Q: What does DFT (r2SCAN) give for CaLa2Y (space group R-3m)?
A: The maximum local moment m_max is 0.16 Bohr magnetons, the saturation magnetization is 0.00 T, the magnitude of the spin polarisation P at the Fermi energy is 0.00 % and the E(lowest non-FM order) − E(FM) is -17 meV per magnetic atom.

Q: What does r2SCAN+rVV10 give for monoclinic FeTa2Te6 (space group C2/m)?
A: The maximum local moment m_max is 1.85 Bohr magnetons, the saturation magnetization is 0.00 T, the magnitude of the spin polarisation P at the Fermi energy is 0.00 % and the E(lowest non-FM order) − E(FM) is -9 meV per magnetic atom.

Task: estimate the r2SCAN+U result for orthorhombic Ca2FeO4 (space group Cmce) (remark: the magnetic order is undecided).
Answer: maximum local moment m_max 3.44 Bohr magnetons, saturation magnetization 0.56 T, magnitude of the spin polarisation P at the Fermi energy 100 % and E(lowest non-FM order) − E(FM) 2 meV per magnetic atom

Task: estimate the r2SCAN+D4 result for trigonal Lu3C (space group P-3m1) (remark: the magnetic order is undecided).
Answer: maximum local moment m_max 0.35 Bohr magnetons, saturation magnetization 0.08 T, magnitude of the spin polarisation P at the Fermi energy 1 % and E(lowest non-FM order) − E(FM) 0.0 meV per magnetic atom

Task: estimate the r2SCAN+U result for CaTi2O4-type magnesium chromite.
Answer: maximum local moment m_max 2.38 Bohr magnetons, saturation magnetization 0.00 T and E(lowest non-FM order) − E(FM) -61 meV per magnetic atom
Measurements on MgCr2O4 (I41/amd) find an ordered moment of 1.94 μB (for Cr, neutron diffraction).

Q: What does r2SCAN+rVV10 give for Mn3CoP3 (space group Pnma)?
A: The maximum local moment m_max is 3.41 Bohr magnetons, the saturation magnetization is 0.00 T, the magnitude of the spin polarisation P at the Fermi energy is 0.00 % and the E(lowest non-FM order) − E(FM) is -56 meV per magnetic atom.

Q: What does DFT (r2SCAN) give for CaNiSi2O6 clinopyroxene?
A: The maximum local moment m_max is 1.69 Bohr magnetons, the saturation magnetization is 0.00 T and the E(lowest non-FM order) − E(FM) is -3 meV per magnetic atom.

Q: What does DFT (r2SCAN) give for Fe3Co2In3 (space group R3m)?
A: The maximum local moment m_max is 3.03 Bohr magnetons, the saturation magnetization is 1.04 T, the magnitude of the spin polarisation P at the Fermi energy is 48 % and the E(lowest non-FM order) − E(FM) is 9 meV per magnetic atom.

Q: What does DFT (r2SCAN) give for cubic Mn6ZnGaN2 (space group Fm-3m) (remark: the magnetic order is undecided)?
A: The maximum local moment m_max is 2.93 Bohr magnetons, the saturation magnetization is 0.00 T, the magnitude of the spin polarisation P at the Fermi energy is 0.00 % and the E(lowest non-FM order) − E(FM) is -47 meV per magnetic atom.

Q: What does r2SCAN+U+rVV10 give for trigonal TlMn2Cl6 (space group P-31m)?
A: The maximum local moment m_max is 4.42 Bohr magnetons, the saturation magnetization is 0.48 T, the magnitude of the spin polarisation P at the Fermi energy is 45 % and the E(lowest non-FM order) − E(FM) is 31 meV per magnetic atom.

Q: What does DFT (r2SCAN) give for orthorhombic BaFe2S4 (space group Cccm)?
A: The maximum local moment m_max is 3.31 Bohr magnetons, the saturation magnetization is 0.00 T and the E(lowest non-FM order) − E(FM) is -596 meV per magnetic atom.

Q: What does r2SCAN+U give for rhombohedral MnFe2GeO6 (space group R3)?
A: The maximum local moment m_max is 4.01 Bohr magnetons, the saturation magnetization is 0.57 T and the E(lowest non-FM order) − E(FM) is -130.3 meV per magnetic atom.

Q: What does r2SCAN+U give for orthorhombic cobalt(II) arsenate (space group Cmce)?
A: The maximum local moment m_max is 2.63 Bohr magnetons, the saturation magnetization is 0.00 T and the E(lowest non-FM order) − E(FM) is -5 meV per magnetic atom.

Q: What does r2SCAN+rVV10 give for YBiIrO5 (space group C2/m)?
A: The maximum local moment m_max is 0.36 Bohr magnetons, the saturation magnetization is 0.00 T, the magnitude of the spin polarisation P at the Fermi energy is 0.00 % and the E(lowest non-FM order) − E(FM) is -17 meV per magnetic atom.

Task: estimate the r2SCAN+U result for monoclinic Y3MnO6 (space group C2/m) (remark: the magnetic order is undecided).
Answer: maximum local moment m_max 3.32 Bohr magnetons, saturation magnetization 0.00 T and E(lowest non-FM order) − E(FM) -2 meV per magnetic atom

Q: What does DFT (r2SCAN) give for tetragonal W3Ru3Cd (space group P4/nmm) (remark: the magnetic order is undecided)?
A: The maximum local moment m_max is 0.56 Bohr magnetons, the saturation magnetization is 0.11 T, the magnitude of the spin polarisation P at the Fermi energy is 26 % and the E(lowest non-FM order) − E(FM) is 0.0 meV per magnetic atom.